Computed values

At the GW (G0W0@r2SCAN) level, AgPS (Pnma, orthorhombic) shows a computed VBM–CBM gap of 1.00 eV.

According to r2SCAN, Sr2ZnMoO6 (Fm-3m) (no spin) has a computed VBM–CBM gap of 2.40 eV. Experiment gives Sr2ZnMoO6 (I4/m) a band gap of 2.7 eV (powder, diffuse reflectance).

At the HSE06 level, RbKH2Cl4 (I422, tetragonal) shows a computed VBM–CBM gap of 6.77 eV.

At the HSE06 level, LuHO (F-43m) shows a computed VBM–CBM gap of 5.04 eV.